[r²SCAN] orthorhombic V5Ge4 (space group #62): largest atomic moment = 1.79 μB, magnetisation = 0.00 T, size of the spin polarisation at Fermi level = 0.00 %
[r²SCAN] ReFeSi (space group Pm) (remark: the magnetic order is undecided): largest atomic moment = 2.65 μB, magnetisation = 0.30 T, size of the spin polarisation at Fermi level = 27 %
[r²SCAN] BaNi9 (space group P-3) (remark: the magnetic order is undecided): largest atomic moment = 0.81 μB, magnetisation = 0.48 T, size of the spin polarisation at Fermi level = 69 %, lead of parallel spins over the best other order = 0.0 meV per magnetic atom
[r²SCAN] cubic Ce3PI3 (space group #214) (remark: the magnetic order is undecided): largest atomic moment = 1.11 μB, magnetisation = 0.19 T, size of the spin polarisation at Fermi level = 13 %, lead of parallel spins over the best other order = 6 meV per magnetic atom
[r²SCAN] hexagonal Al2Hf3N5 (space group #194): largest atomic moment = 0.08 μB, magnetisation = 0.05 T, size of the spin polarisation at Fermi level = 2 %
[r²SCAN+U] triclinic CrTa16Mo7O48 (space group #2) (remark: the magnetic order is undecided): largest atomic moment = 3.08 μB, magnetisation = 0.08 T, lead of parallel spins over the best other order = -4 meV per magnetic atom
[r²SCAN] Nb10V14InSn7H2 (space group Cmmm): largest atomic moment = 1.69 μB, magnetisation = 0.00 T, size of the spin polarisation at Fermi level = 0.00 %
[GGA-PBEsol] Ni3Pd2 (space group R-3m): largest atomic moment = 0.80 μB, magnetisation = 0.52 T, size of the spin polarisation at Fermi level = 78 %, lead of parallel spins over the best other order = 14 meV per magnetic atom
[r²SCAN] tetragonal HfMn3 (space group #107): largest atomic moment = 3.73 μB, magnetisation = 0.00 T, size of the spin polarisation at Fermi level = 0.00 %, lead of parallel spins over the best other order = -48 meV per magnetic atom
[r²SCAN+U] tetragonal Ni34Tc3O40 (space group #139): largest atomic moment = 1.74 μB, magnetisation = 0.14 T, lead of parallel spins over the best other order = -93 meV per magnetic atom
[r²SCAN+U] Cu8W3MoTc4O24 (space group R-3): largest atomic moment = 1.57 μB, magnetisation = 0.00 T, lead of parallel spins over the best other order = -65 meV per magnetic atom
[r²SCAN] cubic Zr9Co7In14 (space group #225): largest atomic moment = 1.78 μB, magnetisation = 0.05 T, size of the spin polarisation at Fermi level = 13 %, lead of parallel spins over the best other order = 9 meV per magnetic atom
[r²SCAN+U] CrIr2V3O12 (space group Cmmm): largest atomic moment = 2.27 μB, magnetisation = 0.00 T, size of the spin polarisation at Fermi level = 0.00 %, lead of parallel spins over the best other order = -8 meV per magnetic atom
[r²SCAN] cubic NaBaTaReO6 (space group #216): largest atomic moment = 1.25 μB, magnetisation = 0.00 T, size of the spin polarisation at Fermi level = 0.00 %, lead of parallel spins over the best other order = -198.4 meV per magnetic atom
[r²SCAN] orthorhombic K3RhO2 (space group #62): largest atomic moment = 1.05 μB, magnetisation = 0.00 T, lead of parallel spins over the best other order = -3 meV per magnetic atom
[r²SCANh] Ca23CrSn4O32 (space group P2/m) (remark: the magnetic order is undecided): largest atomic moment = 3.29 μB, magnetisation = 0.05 T
[r²SCAN] triclinic GdY6ScSi8O28 (space group #1) (remark: the magnetic order is undecided): largest atomic moment = 6.85 μB, magnetisation = 0.15 T, lead of parallel spins over the best other order = 0.0 meV per magnetic atom
[r²SCAN+rVV10] α-NiS (space group P63/mmc): largest atomic moment = 1.19 μB, magnetisation = 0.00 T, lead of parallel spins over the best other order = -255 meV per magnetic atom; vs observed: ordered moment 1.66 μB (for Ni, 4.2 K, neutron powder diffraction)
[r²SCAN+U] monoclinic Ca3Fe7Si6O24 (space group #5): largest atomic moment = 4.05 μB, magnetisation = 0.14 T, lead of parallel spins over the best other order = -4 meV per magnetic atom
[r²SCAN+U] orthorhombic YbMnO3 (remark: the magnetic order is undecided): largest atomic moment = 3.30 μB, magnetisation = 0.64 T, size of the spin polarisation at Fermi level = 100 %, lead of parallel spins over the best other order = -10 meV per magnetic atom; vs observed: YbMnO3 (hexagonal manganite, P63cm): ordered moment 3.41 μB (single crystal, for Mn, 13 K, single-crystal neutron diffraction)
[r²SCAN+rVV10] monoclinic NbTeF2 (space group #12): largest atomic moment = 0.51 μB, magnetisation = 0.00 T, lead of parallel spins over the best other order = -1 meV per magnetic atom
[r²SCAN] rhombohedral CrNiSi2 (space group #146): largest atomic moment = 1.48 μB, magnetisation = 0.00 T, size of the spin polarisation at Fermi level = 0.00 %, lead of parallel spins over the best other order = -14 meV per magnetic atom
[r²SCAN+rVV10] orthorhombic Cr2SnSe5 (space group #52): largest atomic moment = 2.84 μB, magnetisation = 0.00 T, lead of parallel spins over the best other order = -29.8 meV per magnetic atom
[r²SCAN] orthorhombic Mn5Fe (space group #65): largest atomic moment = 3.55 μB, magnetisation = 0.00 T, size of the spin polarisation at Fermi level = 0.00 %, lead of parallel spins over the best other order = -178 meV per magnetic atom
[r²SCAN] monoclinic ordered CoAs0.25P0.75 (space group #11): largest atomic moment = 0.40 μB, magnetisation = 0.15 T, size of the spin polarisation at Fermi level = 48 %, lead of parallel spins over the best other order = 6 meV per magnetic atom
[r²SCAN] tetragonal Mn2VGe (space group #139): largest atomic moment = 3.46 μB, magnetisation = 0.98 T, size of the spin polarisation at Fermi level = 45 %
[r²SCAN] triclinic Cu5MoO4 (space group #2): largest atomic moment = 0.65 μB, magnetisation = 0.00 T, size of the spin polarisation at Fermi level = 0.00 %, lead of parallel spins over the best other order = -9.6 meV per magnetic atom
[r²SCAN] Mo2CoNiPt3 (space group C2/m): largest atomic moment = 2.10 μB, size of the spin polarisation at Fermi level = 14 %
[HSE] perovskite CaMoO3: largest atomic moment = 0.98 μB, magnetisation = 0.00 T, lead of parallel spins over the best other order = -106 meV per magnetic atom
[r²SCAN] monoclinic MnWO4 (space group #13): largest atomic moment = 4.08 μB, magnetisation = 0.00 T, lead of parallel spins over the best other order = -22 meV per magnetic atom; vs observed: ordered moment 4.42 μB (for Mn)
[r²SCAN+rVV10] Nb2SeS2 (space group C2/c): largest atomic moment = 1.10 μB, magnetisation = 0.00 T, lead of parallel spins over the best other order = -15 meV per magnetic atom
[r²SCAN] hexagonal GdNi5 (space group #191): largest atomic moment = 7.09 μB, magnetisation = 0.76 T, size of the spin polarisation at Fermi level = 56 %, lead of parallel spins over the best other order = -18 meV per magnetic atom; vs observed: saturation moment per atom 1.02 μB (CaCu5 type)